Calculated properties

- chromium germanium tritelluride (R-3), T = 600 K: r2SCAN+rVV10 phononic part of the thermal conductivity for heat flow along the crystallographic a axis 5.7 W/mK, phonon thermal conductivity along b 5.7 W/mK, κph ∥ c 0.76 W/mK
- Ge₂PdTi₆ (P-62m): r2SCAN stiffness coefficient c11 235 GPa, stiffness coefficient c12 96.1 GPa, stiffness coefficient c13 101 GPa, stiffness coefficient c33 163 GPa, stiffness coefficient c44 85.1 GPa
- Bi₂MgO₆Sn (R3), gap: G0W0, wavelength: 248, period: 100, width: 30, height: 150: r2SCAN with the gap of G₀W₀@r2SCAN, with independent particles film refractive index at 248 nm 3.10, imaginary part of the film's refractive index at 248 nm 0.33
- Mg₃N₄W (Pmn2₁), niobium substitutional on tungsten, optimal growth conditions for forming the defect: r2SCAN with HSE06 band edges defect formation energy of the 0 charge state for EF at the valence band edge 2.24 eV, defect formation energy of the -1 charge state for EF at the valence band edge 3.23 eV
- fluorite-type MgF2 (Fm-3m): PBEsol volume per atom 10.0 A^3/atom; vs experimental value: MgF2 (P42/mnm): volume = 10.88 Å³/atom (diffraction)
- BaGe₂Mn₃ (P6₃/mmc): r2SCAN real part of the dielectric constant at a wavelength of 633 nm 3.9, absorptive part ε2 of the complex permittivity for 633 nm light 11
- H₂IRb (Pmmn): r2SCAN+rVV10 energy above the ground-state hull 28 meV atom⁻¹, cohesive energy (E_coh) 2.57 eV/atom, theoretical density 3.31 g/cc, formation energy E_f calculated with spin–orbit coupling (SOC) -0.822 eV/atom
- As₅GeSc₈ (I-4), neutral vacancy on the arsenic sublattice (site 2 of 2), simulation box of 28 atoms: r2SCAN+SOC electronic density of states near the Fermi level (within about 0.4 eV) 0.942 states/eV per atom
- Ca16Sn15AsO48 (P-1): r2SCANh calculated VBM–CBM gap 0.66 eV
- LiYS2 (R-3m), electrons: HSE06 + spin-orbit coupling (S²σ/τ)_max at room temperature 11 ×10¹⁰ W/(m K² s), (S²σ/τ)_max at T = 600 K 31 ×10¹⁰ W/(m K² s), (S²σ/τ)_max at T = 900 K 56 ×10¹⁰ W/(m K² s)
- ZnSnAsP (I212121), P vacancy: DD-RSH-CAM (+/0) charge transition level above the VBM 0.48 eV, donor ionization energy (+/0) 0.73 eV, acceptor ionization energy (0/-) 0.73 eV, (0/-) charge transition level below the CBM 0.48 eV
- CdN₆ (C2), -1.2% strain applied along the [100] axis: HSE06 calculated minimum vertical band gap 3.618 eV